Computed values

NaPd6InO8 [Pm-3]
functional: r2SCAN
permittivity at 633 nm (ε1): 6.4
permittivity at 633 nm (ε2): 11

Sc3FeAl3Ge2 [P-62m]
functional: r2SCAN with spin–orbit coupling
orbital moments (spins along c, Sc): -0.002 μB
orbital moments (spins along a, Sc): 0.000 μB

Ni6Al3Si [P21/m]
functional: r2SCAN
mean Bader basin volume (Ni): 14.1 Å³
mean Bader basin volume (Al): 5.5 Å³
mean Bader basin volume (Si): 11.0 Å³

Fm-3m Pt(100) on P-3m1 Zr5Te6(10-11)
functional: r2SCAN+rVV10
work of separation: 3.11 J/m²
shortest distance across: 2.52 Å
contact potential: 1.73 eV

CoInGaO4 [Imma]
functional: HSE06
calculated band gap: 2.44 eV

BAs, Li migration by the interstitial mechanism, zinc-blende, charge +1
functional: RPA+ on r2SCAN's orbitals
remark: this method missed its lab check
migration barrier (in all three dimensions): 1.38 eV

SrYAgTe3 [Cmcm], on the lattice of BaYAgTe3
functional: r2SCAN
lowest optical phonon at the zone centre (negative if imaginary): 32.44 cm⁻¹
mean electronic relative permittivity: 7.595
long-wavelength refractive index (mean over directions): 2.756

CuFe2Se4 [Fd-3m]
functional: r2SCAN
colour CIELAB (L*): 70
colour CIELAB (a*): 1
colour CIELAB (b*): 1
colour CIELAB (C*): 1

SrN2O6(111) with a nickel monoaluminide (111) overlayer
functional: r2SCAN+rVV10
shortest distance across: 1.77 Å
interface dipole: -1.21 eV

yttrium oxytungstate [P42/mnm]
functional: r2SCAN
remark: without LO-TO splitting
highest zone-center phonon frequency: 842 cm⁻¹

titanium diantimonide/InGaAs2(001) metal-semiconductor junction
functional: r2SCAN with HSE06 band edges
remark: this method failed its lab check
electron barrier: -0.12 eV
hole barrier: 0.64 eV

ScVRu2 [P4/mmm]
functional: r2SCAN
absorption of a small sphere in water (400 to 700 nm): 7.3 μm²/μm³
absorption of a small sphere in water (700 to 1350 nm): 2.7 μm²/μm³

Sr2InAlS5 [Cmc21], n-type conduction
functional: r2SCAN with spin–orbit coupling
Seebeck coefficient at 600 K (doping 1e+18 per cm³): -551 μV/K
Seebeck coefficient at 600 K (doping 1e+19 per cm³): -359 μV/K
Seebeck coefficient at 600 K (doping 1e+20 per cm³): -204 μV/K
Seebeck coefficient at 600 K (doping 1e+21 per cm³): -94 μV/K

Hf5TiRh4 [P4/mmm]
functional: r2SCAN
nearest neighbours (Hf–Rh): 2.79 Å
nearest neighbours (Hf–Ti): 2.93 Å

cubic tin dioxide [Pa-3], C_O
functional: DD-RSH-CAM
remark: further charges may be stable
transition level above valence band (+1/0): 3.42 eV
transition level below conduction band (+1/0): 0.00 eV

PtAu2In2Bi2 [C2/m]
functional: r2SCAN+rVV10
absorption of a small sphere in water (400 to 700 nm): 13 μm²/μm³
absorption of a small sphere in water (700 to 1350 nm): 3.3 μm²/μm³

PtTeSe/molybdenum sulfide selenide bilayer
functional: HSE06 with r2SCAN's spin-orbit shift
calculated lower sheet's gap: 1.94 eV
calculated upper sheet's gap: 1.13 eV

ScRhAs [P-62m]
functional: r2SCAN
mean interband ε2 from 800 to 2500 nm: 17

amorphous As0.45Se0.38S0.17
functional: r2SCAN+rVV10
remark: a learned potential made the glass
harmonic heat capacity (100 K): 0.237 J/(g K)
harmonic heat capacity (150 K): 0.288 J/(g K)
harmonic heat capacity (200 K): 0.314 J/(g K)
harmonic heat capacity (250 K): 0.329 J/(g K)
harmonic heat capacity (300 K): 0.338 J/(g K)
harmonic heat capacity (400 K): 0.347 J/(g K)

cesium hexachlorostannate [I4/mmm], starting from the P21/c structure
functional: HSE06@PBE
calculated band gap: 4.03 eV
experiment: Cs2SnCl6 (Fm-3m): optical gap = 4.53 eV (powder, diffuse reflectance)

Ti3GaC [Cmcm]
functional: r2SCAN
bulk modulus: 157 GPa

Sc4TiN4 [I4/m], W substituting for Sc, 1 in 16
functional: r2SCAN
substitution energy: 2.91 eV

Co5(TeO3)4Cl2 [C2/c]
functional: r2SCAN+U+rVV10 shifted to the HSE06 gap
refractive index at 589 nm (at 52° from a): 2.03
refractive index at 589 nm (at 18° from c): 2.15
refractive index at 589 nm (along b): 2.16

BaRh12Si6 [R-3m]
functional: r2SCAN
nearest neighbours (Rh–Si): 2.36 Å
nearest neighbours (Ba–Rh): 3.44 Å

ordered Cu2ZnSnSe0.5S3.5 [P1], two dopants in close proximity
functional: MS0
remark: doubtful: it includes the strain energy of another functional's geometry
interaction energy of the pair (negative for attraction): -0.024 eV

Hf2Ti2C3 [C2/m]
functional: r2SCAN
absorption of a small sphere in water (400 to 700 nm): 14 μm²/μm³
absorption of a small sphere in water (700 to 1350 nm): 6.6 μm²/μm³

Ag2HfF6 [P-62m], p-type transport
functional: HSE06 with spin–orbit coupling
remark: The holes are so heavy that they may hop rather than move in bands, which the calculation assumes
Seebeck coefficient at 900 K (doping 1e+18 per cm³): 926 μV/K
Seebeck coefficient at 900 K (doping 1e+19 per cm³): 727 μV/K
Seebeck coefficient at 900 K (doping 1e+20 per cm³): 529 μV/K
Seebeck coefficient at 900 K (doping 1e+21 per cm³): 333 μV/K

Na3Tl3CaCl8 [R-3m]
functional: r2SCAN+rVV10
energy above hull: 36 meV/atom
cohesive energy: 3.42 eV/atom
density: 3.99 g/cm³
formation energy with spin-orbit coupling: -1.841 eV/atom

La4O4Se3 [Amm2], n-type conduction
functional: HSE06 with spin–orbit coupling
Seebeck coefficient at 600 K (doping 1e+18 per cm³): -581 μV/K
Seebeck coefficient at 600 K (doping 1e+19 per cm³): -385 μV/K
Seebeck coefficient at 600 K (doping 1e+20 per cm³): -206 μV/K
Seebeck coefficient at 600 K (doping 1e+21 per cm³): -71 μV/K

Hf6Zr2N [Fm-3m]
functional: r2SCAN
bulk modulus: 116 GPa

interface between iridium(001) and Hf-ended orthorhombic perovskite-type strontium hafnate (101)
functional: r2SCAN+rVV10
remark: this method failed a lab check: a work of adhesion's change between two substrates
work of separation: 1.97 J/m²
work of adhesion (at most twice the metal's surface energy): 1.97 J/m²
contact angle: 116 degrees

AgAuZn [P-6m2]
functional: r2SCAN
resistivity times mean free path along worst axis: 9.60 ×10⁻¹⁶ Ω m²